DFT results

Crystal  Symmetry  Case  Method  Remark  Result  measured
cubic V₂WRu  Fm-3m, cubic  P = 3 GPa  SG4  -  D(E) averaged from about 0.2 eV below to about 0.2 eV above EF 0.558 states/eV per atom; average vF 3.361 10⁵ m/s  -
rhombohedral Zn₂GaAl  R-3m, rhombohedral  -  r2SCAN+rVV10, from the Fermi surface  -  average plasma frequency 9.59 eV  -
monolayer α-In₂Se₃ (octahedral In down) supported on Pt₃Sn(111)  -  -  r2SCAN+rVV10  -  work of separation without relaxation 1.004 J/m^2; vertical distance between the monolayer and the surface 2.518 Å; work function Φ of the contact 5.112 eV; shift of the vacuum level caused by the 2D overlayer -1.097 eV  -
Ca6FeN5  P63/mcm  -  HSE06 hybrid DFT  -  calculated E_gap 1.44 eV  -
monoclinic Na₂Zn₂O₃  P2₁/c, monoclinic  -  r2SCAN+SOC  -  intrinsic thermopower at 900 K with a scattering rate proportional to the density of states -887 μV/K  -
cubic Sr₂AgGa  Fm-3m, cubic  -  HSE06 hybrid DFT  doubtful: it includes the strain energy of another functional's geometry  formation enthalpy -0.25 eV/atom  -
GeSeS  P21/c  interstitial Se  r2SCAN+rVV10 with HSE06 band edges  -  unpaired-electron count n_unp at a net charge of +1 1; unpaired-electron count n_unp at a net charge of 0 0.00  -
ZrTiFe2  P4/mmm  -  r2SCAN meta-GGA  -  color coordinate L* 76; CIE a* 1; CIELAB b* -1; colour coordinate C* (CIELAB) 1  -
HgSe  Pmn21  (110) surface, 7.8 Å film  HSE06 hybrid DFT  -  surface IP 5.90 eV  HgSe (F-43m): surface ionisation energy = 5.8 eV (photoelectric threshold)
orthorhombic Fe₂Al  Cmcm, orthorhombic  -  r2SCAN+SOC  -  magnetocrystalline anisotropy K 0.39 MJ/m³; anisotropy energy E_ani 0.045 meV per magnetic atom; anisotropy field Ba 0.62 T; magnetic hardness parameter κ 0.45; upper bound on (BH)_max 468 kJ/m³; magnetization due to electron spin 1.57 T  -
Pnma HfSi(110) on I-42m Cu2HgGeS4(110)  -  -  r2SCAN+rVV10 with HSE06 band edges  this method failed a lab check: a barrier's change between two metals on one substrate  electron injection barrier 0.52 eV; hole injection barrier 0.56 eV  -
cubic perovskite barium stannate  -  holes  HSE06+SOC  -  maximum power factor divided by relaxation time at 300 K 32 ×10¹⁰ W/(m K² s); maximum power factor divided by relaxation time at 600 K 64 ×10¹⁰ W/(m K² s); maximum power factor divided by relaxation time at 900 K 89 ×10¹⁰ W/(m K² s)  -
tetragonal BaRuGe₃  I4mm, tetragonal  -  r2SCAN meta-GGA  -  Ba 5p PDOS per atom integrated over occupied states 5.9; centre of gravity of the occupied Ba 5p states with respect to the Fermi energy -12.92 eV; Ru 4d PDOS per atom integrated over occupied states 7.5; centre of gravity of the occupied Ru 4d states with respect to the Fermi energy -2.02 eV; Ge 4s PDOS per atom integrated over occupied states 1.5; centre of gravity of the occupied Ge 4s states with respect to the Fermi energy -8.08 eV  -
FrAuTl2  Cmcm  -  r2SCAN meta-GGA  -  electric field gradient Vzz at Fr -18.8 ×10²¹ V/m²; Fr-site field-gradient asymmetry parameter 0.61; electric field gradient Vzz at Tl 9.92 ×10²¹ V/m²; Tl-site field-gradient asymmetry parameter 0.46  -
β-ZrSi  Cmcm  +2.4% uniaxial strain along [010]  AM05  -  lowest zone-center optical phonon frequency (negative if imaginary) 158.7 cm^-1  -
monoclinic zinc monoantimonide (ZnSb)  P2₁/c, monoclinic  -  r2SCAN+rVV10  -  m* of holes at 5° from the a-axis 0.088 m₀; hole effective mass along the b axis 0.78 m₀; mh at 5° to the (001) plane normal 0.85 m₀  ZnSb (orthorhombic, Pbca): hole mass = 0.53 m_e
orthorhombic LiCaP  Pnma, orthorhombic  (011)-oriented surface  r2SCAN+U  -  E_surf 0.98 J/m^2  -
hexagonal CdScAu₂Si₂  P-6m2, hexagonal  -  OFR2  -  D(E) averaged from about 0.2 eV below to about 0.2 eV above EF 0.314 states/eV per atom  -
RbICl6  R-3m  -  DFT-LDA  -  median of the energy distribution of optical transitions 3.786 eV  -
hexagonal NdAuSn  P6₃mc, hexagonal  -  r2SCAN meta-GGA  -  imaginary part of the dielectric constant due to interband transitions at 3 eV 14; imaginary part of the dielectric constant due to interband transitions at 5 eV 7.6  -
tetragonal Zr₄CoBi₂  I4/mcm, tetragonal  -  r2SCAN meta-GGA  -  Drude plasma energy ħΩ_p 1.88 eV; vF,rms 2.72 ×10⁵ m/s; ρλ 39.8 ×10⁻¹⁶ Ω m²; lowest plasma frequency ωp 1.40 eV; maximum plasma frequency 2.58 eV; electrical resistivity times electron mean free path (ρ·λ) for transport along the best axis 18.9 ×10⁻¹⁶ Ω m²  -
stannite copper cobalt tin selenide  -  -  r2SCAN shifted to the HSE06 gap  -  calculated optical absorption onset relative to Eg 0.04 eV; direct-transition absorption onset at α = 10 × 10⁴ cm⁻¹ 1.37 eV; direct contribution to the absorption coefficient at 589 nm 32 per μm; limiting efficiency of a 0.5-micrometre-thick solar cell based on the direct absorption spectrum 30.7 %  -
monoclinic LiCrP₂S₆  C2/c, monoclinic  -  r2SCAN+rVV10  -  dE_g/dP -64.8 meV/GPa; calculated bandgap volume deformation potential αV 1.36 eV; calculated volume deformation potential of the minimum direct band gap 1.21 eV; volume dependence of the magnetic moment, ∂ln m/∂ln V 0.08; bulk modulus of elasticity 20.9 GPa  -
rhombohedral Be₂Zn₅S₅Te₂  R3m, rhombohedral  -  r2SCAN meta-GGA  -  electron effective mass m* 0.22 m₀  -
monoclinic HfZr₂Ni₂Rh₂As₄  Pm, monoclinic  -  r2SCAN meta-GGA  -  DOS at the Fermi level 0.68 per eV per atom  -
tetragonal PtMn  P4/mmm, tetragonal  under uniaxial strain of +1.5% in the [100] direction  DFT (PBEsol)  doubtful: the run may have ended in a false, metastable or unconverged electronic or spin state  unit cell dimension c 3.663 Å  unstrained PtMn (P4/mmm): c = 3.67 Å (powder)
CaGeN2  I-42d  -  r2SCAN meta-GGA  -  formation enthalpy -0.80 eV/atom  -
orthorhombic Cu₂SiS₂Te  Imm2, orthorhombic  P = 4 GPa  r2SCAN meta-GGA  doubtful  mean high-frequency relative permittivity 8.975; n_avg (long-wavelength limit, mean over directions) 2.996  -
MgAgAs-type ErPdSb  -  -  HSE06+D3  -  effective isotropic shear modulus μ 58.0 GPa; isotropic Young's modulus 149 GPa; Poisson coefficient ν in the isotropic approximation 0.281; elastic modulus C11 182 GPa; elastic modulus C12 78.6 GPa; elastic modulus C13 78.6 GPa  Young's modulus = 123 GPa (half-Heusler, polycrystal, PEM)
trigonal thorium ditelluride (ThTe₂)  P-3m1, trigonal  temperature: 300, mass of: Th, mass: 100.0  Boltzmann equation in PET-MAD, on a structure that the potential relaxed and DFT didn't, with Th's mass set to 100  -  direction-averaged lattice thermal conductivity κ_lat at 300 K from the phonon BTE with a machine learning potential and one element's atomic mass altered 7.24 W m⁻¹ K⁻¹; largest eigenvalue of the κl tensor at 300 K (Peierls–Boltzmann equation, machine-learned force field, mass of one species rescaled) 10.59 W m⁻¹ K⁻¹; lattice thermal conductivity along the least conductive direction at 300 K (BTE, machine-learned potential, atomic mass of one element changed) 0.56 W m⁻¹ K⁻¹; MLIP-BTE phonon thermal conductivity anisotropy factor (highest/lowest direction) at 300 K with one element's atomic mass modified 19.01; mean lattice thermal conductivity κl at 300 K from Boltzmann transport using an ML potential, with all elements monoisotopic and one assigned a different mass 7.36 W m⁻¹ K⁻¹; average fractional linewidth Γ/ω at T = 300 K from the ML-potential phonon BTE with a fictitious mass for one atomic species 0.68 %  -
cubic ZnCu₇  Fm-3m, cubic  -  PET-OMat-S (machine-learned potential)  -  lowest zone-center optical phonon frequency (negative if imaginary) 102.5 cm^-1  -
Si₀.₇Sr₀.₃O₀.₄₂N₀.₈₅ glass  -  -  r2SCAN+rVV10  a learned potential made the glass  mass density (ρ) 3.410 g/cm^3; modulus of elasticity 109 GPa; mean coordination of the cations 4.71; average nearest-neighbor bond length 2.102 Å; ΔE_form -1.81 eV/atom  -